DFT results

Crystal; Symmetry; Case; Theory; Result; experiment
LiRbSiP2; P4222, No. 93; -; r2SCAN+rVV10, harmonic, at constant volume; harmonic heat capacity at 298 K by r2SCAN 107.0 J/(mol K); -
SrPd2As2; I4/mmm; -; PBEsol with the coupling to phonons; Sommerfeld coefficient γ 7.35 mJ/(mol K²); Sommerfeld coefficient = 6.45 mJ/(mol K²) (at low temperatures, from the normal-state heat capacity, on a single crystal)
CsZn4P3; P4/mmm; element: Cs; PBEsol, harmonic; "ratio of the lowest phonon gap's upper edge to its lower (1 if there is no gap) by PBEsol 1; zero-point energy by PBEsol 30.1 meV per atom; vibrational entropy at 298 K by PBEsol 294.4 J/(mol K); mean frequency of Cs's vibrations by PBEsol 56 cm⁻¹; mean force constant of Cs by PBEsol 27 N/m; root-mean-square displacement of Cs along one axis at 0 K by PBEsol 0.0488 Å"; -
LiCaP; F-43m; -; a learned potential, harmonic, at constant volume, on a structure that the potential relaxed and DFT didn't; harmonic heat capacity at 298 K by a learned potential 66.9 J/(mol K); -
TiTc; Pm-3m; -; GGA-PBEsol; "mean linear thermal expansion coefficient at 300 K 6.797 10⁻⁶/K; mean Grüneisen parameter at 300 K 1.671; heat capacity at constant pressure at 300 K 47.42 J/(mol K); entropy at 298.15 K 56.10 J/(mol K)"; -
Al2InN3; P3m1, No. 156; -; PET-OMAD-S (machine-learned potential); entropy at 298.15 K 89.34 J/(mol K); -
CdCa2S3; P-3m1, No. 164; -; PET-MAD, harmonic (on a structure that the potential relaxed and DFT didn't); "ratio of the lowest phonon gap's upper edge to its lower (1 if there is no gap) by a learned potential 1; zero-point energy by a learned potential 33.9 meV per atom; vibrational entropy at 298 K by a learned potential 187.8 J/(mol K); harmonic heat capacity at 298 K by a learned potential 139.2 J/(mol K)"; -
U3O6F; C2/m, No. 12; -; PET-OMat, harmonic, at constant volume, on a structure that the potential relaxed and DFT didn't; harmonic heat capacity at 298 K by a learned potential 211 J/(mol K); -
KAsH2; P21/m, No. 11; element: K; PBEsol, harmonic; "ratio of the lowest phonon gap's upper edge to its lower (1 if there is no gap) by PBEsol 1.08; zero-point energy by PBEsol 98.6 meV per atom; vibrational entropy at 298 K by PBEsol 122.8 J/(mol K); harmonic heat capacity at 298 K by PBEsol 72.0 J/(mol K); mean frequency of K's vibrations by PBEsol 93 cm⁻¹"; -
AgLiTe; Pnma, No. 62; temperature: 600; self-consistent phonons (a learned potential corrected by r2SCAN, on DFT's structure as the potential relaxed it when warm); "lowest static frequency in the superlattice at 600 K by SCPH in a potential corrected to r2SCAN 16 cm⁻¹; static frequency of the softest mode that doubles the cell at 600 K by SCPH in a potential corrected to r2SCAN 16 cm⁻¹; static frequency of the lowest optical mode at Γ at 600 K by SCPH in a potential corrected to r2SCAN 17 cm⁻¹; anharmonicity σ at 600 K by SCPH in a potential corrected to r2SCAN 0.59; vibrational free energy at 600 K by SCPH in a potential corrected to r2SCAN -219.9 meV per atom; vibrational entropy at 600 K by SCPH in a potential corrected to r2SCAN 178.8 J/(mol K)"; -
WTi2Li2OF14; I41/a, No. 88; -; r2SCAN+rVV10, harmonic; "ratio of the lowest phonon gap's upper edge to its lower (1 if there is no gap) by r2SCAN 1.03; zero-point energy by r2SCAN 61.3 meV per atom; vibrational entropy at 298 K by r2SCAN 472 J/(mol K)"; -
Ca4Mn3O10; Pbca; -; r2SCAN+U, harmonic, at constant volume; harmonic heat capacity at 298 K by r2SCAN+U 326 J/(mol K); -